Calculated properties

Within hybrid DFT (HSE06), CuNiHf4 (No. 123) is found to have a lowest zone-center optical phonon frequency (negative if imaginary) of 49.48 cm⁻¹.
Experiment gives FeBiO3 (R3c) a = 5.58, c = 13.9 Å (rhombohedrally distorted perovskite R3c). Within vdW-DF-cx, rhombohedral FeBiO3 (No. 161) is found to have a unit-cell edge length a of 5.561 Å and a c of 13.636 Å.
Within r2SCAN with HSE06 band edges, F on the O site in BiO2 (No. 15) (Wyckoff site 8f, x = 0.18, y = 0.44, z = 0.66) (remark: further charges may be stable) is found to have a transition level (1+/1−) above E_v of 2.10 eV and a transition level (1+/1−) below E_c of 0.24 eV.
Within DFT (r2SCAN), Zn2Co9Y (No. 127) is found to have a net spin moment of 1.22 Bohr magnetons per atom.
Within DFT (PBEsol), NiFeZr5Hf (No. 42) is found to have a N(E) within ~0.4 eV of E_F of 1.065 states/eV per atom, a DOS spin polarization near E_F of -2.17 %, a maximum site-projected spin moment of 0.450 Bohr magnetons and an enthalpy of mixing ΔH_mix from the I4/mmm end members Hf6FeNi and Zr6FeNi of 8.866 meV/atom.
Within r2SCAN+rVV10, Pm-3m ScRh3(100) on I-4 Cu2ZnSnS4(100) (remark: this method failed a lab check: work of separation) is found to have a work of separation of 2.96 J/m2.
ZnCoY4 (No. 15) was studied in DFT (r2SCAN), where its G-modulus equals 20.7 GPa, its elastic modulus (E) equals 54.5 GPa, its Poisson's coefficient ν equals 0.32, its mass density equals 5.16 g/cm3, its hydrostatic bulk modulus equals 49.3 GPa and its universal anisotropy index A^U equals 0.53.
Within hybrid DFT (HSE06), MgSnP14 (Pnma) is found to have a theoretical energy gap including spin-orbit interaction of 2.00 eV.
CrY2C2 (No. 12) was studied in DFT (r2SCAN), where its bulk modulus B_0 equals 110 GPa.
C16 NiZr2 (No. 140) was studied in DFT (r2SCAN), where its color coordinate L* equals 83, its CIELAB red-green coordinate a* equals -1, its CIELAB b* equals 7 and its CIELAB chroma C* equals 8.
Hf3CaS6 (No. 12) was studied in DFT (PBEsol), where its G-modulus equals 37 GPa and its elastic modulus (E) equals 89 GPa.
SnGa3Ir4La2 (No. 115) was studied in DFT (r2SCAN), where its number of 4s electrons per gallium atom in filled states equals 1.2, its barycentre of the filled part of the Ga 4s band referenced to the Fermi energy equals -7.04 eV, its number of 4p electrons per gallium atom in filled states equals 2.1, its barycentre of the filled part of the Ga 4p band referenced to the Fermi energy equals -3.33 eV, its number of 5s electrons per tin atom in filled states equals 1.3 and its barycentre of the filled part of the Sn 5s band referenced to the Fermi energy equals -8.16 eV.
When Ba2CoWO6 (Fm-3m) is measured, the ordered moment is 2 μB (cubic double perovskite, rock-salt ordered, powder, for Co, 2 K, neutron diffraction). Within DFT-LDA, Ba2CoWO6 (Fm-3m) is found to have a spin moment of cobalt of 2.46 Bohr magnetons.
Cu5Sn (C2) was studied in DFT-LDA, where its N(E) within ~0.2 eV of E_F equals 0.288 states/eV per atom.
Within r2SCAN+D3(BJ), Zr3Se2SH3Cl3 (Cm) (remark: doubtful) is found to have a hole effective mass (harmonic mean over directions) of 0.760 m_e.
YSc3B4O12 (No. 2) (absolute temperature 600 K) was studied in DFT (r2SCAN), where its percentage ratio of third-order to harmonic forces under classical thermal sampling equals 19, its percentage contribution of four-phonon processes to the scattering of heat-carrying phonons equals 10 and its percentage contribution of tunneling to thermal conductivity equals 20.
PaCs2IBr5 (No. 107) was studied in r2SCAN+rVV10, where its modulus of the Pa atomic spin moment with SO coupling equals 0.89 Bohr magnetons.
CuNb2CS2 (No. 156) (-1.5% (11-20) biaxial strain) was studied in DFT (PBEsol), where its V/N equals 14.0 Å3/atom.
cubic CoAl2O4(111) with an orthorhombic Ta3N5(110) overlayer was studied in r2SCAN+rVV10 with HSE06 band edges, where its E_v(Ta3N5) - E_v(CoAl2O4) equals -0.27 eV and its E_c(Ta3N5) - E_c(CoAl2O4) equals -3.13 eV.
Within DFT (r2SCAN), Cd4SrLi8 (No. 139) is found to have a ⟨q_Bader⟩(Li) of 0.84 e, a ⟨q_Bader⟩(Sr) of 1.27 e and a ⟨q_Bader⟩(Cd) of -2.01 e.
Nb8SrO14 (No. 55) was studied in r2SCAN shifted to the HSE06 gap, where its theoretical optical absorption onset relative to E_g equals 0.02 eV, its threshold energy for direct absorption of 10 per micrometer equals 1.62 eV, its direct absorption coefficient at 589 nm equals 31 per μm and its ideal PCE at 0.5 μm absorber thickness (direct transitions only) equals 29.7 %.
Within DFT (r2SCAN), CuY3GeS7 (No. 173) is found to have a temperature coefficient of the band gap at 300 K of -0.79 meV/K, a ΔE_g(ZPR) of -180 meV, a total bandgap shift (zero-point + thermal) at 300 K of -330 meV, a thermal shift of the energy gap on going from 0 to 300 K of -150 meV and an isotropic average of the electronic dielectric tensor of 7.10.
Sc on the Y site (6-fold site) in RuY7I12 (No. 148) (sublattice concentration 1/14) was studied in DFT (PBEsol) (remark: doubtful), where its substitutional energy equals 0.40 eV.
K2BC3N3 (No. 43) was studied in DFT (r2SCAN), where its electric field gradient V_zz at K equals -1.69 ×10²¹ V/m², its quadrupole asymmetry parameter for potassium equals 0.19, its absolute value of eQV_zz/h at the potassium nucleus equals 2.46 MHz, its highest zero-field quadrupole resonance frequency of the K nuclei equals 1.24 MHz, its electric field gradient V_zz at B equals -0.84 ×10²¹ V/m² and its quadrupole asymmetry parameter for boron equals 0.00.